Simulation summary

formula	symmetry	case	theory	remark	result	lab value
K5Br4I	C2/m	-	LDA	doubtful: it includes the strain energy of another functional's geometry	formation energy -1.92 eV/atom	-
HOF	P212121	-	HSE06+D3	-	computed smallest direct gap 6.444 eV	-
Hf3C2O2	R-3m	-	r2SCAN	-	density 10.45 g/cm³; energy above competing phases 174 meV/atom; cohesive energy 7.79 eV/atom; states at Fermi level 0.06 per eV per atom	-
MoTaC	C2/m	-	r2SCAN	-	interband ε2 (0.5 eV) 44; interband ε2 (0.75 eV) 40; interband ε2 (1 eV) 29; interband ε2 (1.25 eV) 32; interband ε2 (1.5 eV) 31; interband ε2 (2 eV) 23	-
In2Se3-oct on MoO3	-	-	r²SCAN+rVV10	unreliable, as it has next to no gap	binding energy 8.41 meV/Å²; spacing 3.00 Å	-
MgTiNi2Sb2	I-42d	-	r2SCAN	-	field gradient Vzz (Mg) 0.06 ×10²¹ V/m²; field gradient's asymmetry (Mg) 0.00; quadrupole coupling size (Mg) 0.291 MHz; highest NQR line (Mg) 0.087 MHz; field gradient Vzz (Ti) -0.30 ×10²¹ V/m²; field gradient's asymmetry (Ti) 0.00	-
PtNi	P2/m	-	r2SCAN	-	formation energy -0.10 eV/atom	PtNi (P4/mmm): formation enthalpy -19 kJ/mol, or -0.096 eV/atom (298 K, calorimetry)
FeMg3Si2O8	Pmc21	-	r²SCAN+U	-	rms displacement along one axis at 298 K (Mg) 0.074 Å; rms displacement along one axis at 298 K (Fe) 0.070 Å; rms displacement along one axis at 298 K (Si) 0.061 Å; rms displacement along one axis at 298 K (O) 0.073 Å	-
ZnAgPO4	P21	interstitial H atom (H_i), host decomposition products as atomic reservoirs	r²SCAN with HSE06 band edges	-	formation energy with Fermi level in mid gap 1.08 eV	-
KCdN3O6	R3	-	r2SCAN	-	largest shear thickness coupling k2 6.9 %; largest clamped film e31f 0.35 C/m²; largest harvesting figure 1.7 GPa	-
AlSiAsS	P3m1	at a temperature of 600 K	r²SCAN+rVV10	-	frequency below which heat is carried in 100 nm grains (50%) 88 cm-1; frequency below which heat is carried in 100 nm grains (90%) 157 cm-1	-
In2TlKI8	I-4m2	-	r²SCAN+rVV10	-	energy above hull 55 meV/atom; cohesive energy 2.46 eV/atom; density 4.22 g/cm³; formation energy with spin-orbit coupling -0.754 eV/atom	-
MnZrSi (101) surface	Pnma	ZrSi-terminated, with Zr beneath	r2SCAN	-	surface energy 2.20 J/m2	-
full-Heusler GaCrCo2 (331) surface	-	-	r2SCAN	-	work function 4.19 eV	-
Na2KBS3	Pmmn	-	r²SCAN+rVV10	-	computed least direct gap 3.01 eV	-
TiWMoIr	F-43m	-	PBEsol	-	volume 15.0 Å³/atom	-
GaMnCoSe4	P4122	-	r2SCAN	-	electrons per atom (filled shells, Ga 4p) 1.7; electrons per atom (filled shells, Se 4p) 4.6; band centre from the Fermi level (filled shells, Se 4p) -3.58 eV	-
ordered NbGa0.5Al1.5	R-3m	under an applied pressure of 6 GPa	PBEsol	-	density of states within about 0.2 eV of the Fermi level 0.545 states/eV per atom	-
Bi2TeO6	P21/c	Te self-interstitial (Te_i)	r²SCAN with HSE06 band edges	further charges may be stable	zero phonon line (hole capture at charge +3) 2.58 eV; relaxation energy (hole capture at charge +3) 1.10 eV; mean phonon energy (hole capture at charge +3) 34 meV; classical barrier to nonradiative capture (hole capture at charge +3) 0.50 eV; emission peak if radiative (hole capture at charge +3) 1.48 eV; emission width at 300 K (hole capture at charge +3) 0.60 eV	-
Ir4TbB4	P42/n	-	r²SCAN+rVV10	-	formation energy -0.62 eV/atom	-
C14 Laves phase Re2Dy	-	-	r2SCAN	-	bulk modulus 217 GPa	-
ordered ZnTe0.5Se0.5	R3m	self-trapped hole polaron	r²SCAN+rVV10	no self-trapped carrier was found	trapping energy 0.00 eV	-
TaAg3SSe3	R3m	-	PBEsol	-	elastic constant C13 21.21 GPa; elastic constant C33 40.74 GPa; elastic constant C44 17.69 GPa; Poisson's ratio (Hill average) 0.294; longitudinal speed of sound in a polycrystal 2.739 km/s; transverse speed of sound in a polycrystal 1.479 km/s	-
Ba5OS4	I4	-	r²SCAN and r²SCAN+rVV10	-	electronic permittivity 4.37; ionic permittivity 16.0; refractive index 2.09; birefringence 0.006; reflectance below the gap 0.124; electronic polarisability 38.5 Å³ per formula unit	-
PtMoHf6	I4/mmm	-	r2SCAN	-	elastic constant (C11) 199 GPa; elastic constant (C12) 111 GPa; elastic constant (C13) 98.1 GPa; elastic constant (C33) 163 GPa; elastic constant (C44) 66.3 GPa; elastic constant (C66) 76.5 GPa	-
Sc4RuCu2Zn	R-3m	on the lattice of Sc4RuPd2Zn	HSEsol	-	density of states within about 0.2 eV of the Fermi level 0.511 states/eV per atom	-
SrS3	-	thin (100)-oriented layer, approx. thickness 13 Å, O instead of the outermost S	r2SCAN	doubtful: the cells may differ in a second way, such as a distortion that only some of them made, so their differences needn't come from the stated change	ionization potential 4.67 eV	-
chalcopyrite SnZnAs2	-	-	r²SCAN+rVV10	-	electron density of states mass 0.030 m_e; effective density of conduction states at 300 K 1.3e+17 per cm³; distance to the next conduction band 0.95 eV; hole mass 0.36 m_e; hole density of states mass 1.2 m_e; effective density of valence states at 300 K 3.2e+19 per cm³	hole mass 0.5 m_e (preliminary)
Ti2V4O9	P-3c1	at 600 K	r²SCAN+U	-	median free path (heat carriers) 27 nm; median speed (heat carriers) 4.1 km/s; median lifetime (heat carriers) 6.0 ps	-
GaMg2AgTe4	I-42m	F substituting for Te (FTe), growth conditions most conducive to defect formation	r²SCAN+rVV10 with HSE06 band edges	further charges may be stable	formation energy with Fermi level in mid gap 2.07 eV	-
PtZnF6	R-3	at a temperature of 300 K	r2SCAN	-	frequency below which heat is carried in 100 nm grains (50%) 65 cm-1; frequency below which heat is carried in 100 nm grains (90%) 155 cm-1	-
CoMn7	Im-3m	-	r2SCAN	-	magnetic moment 0.71 μB/atom	-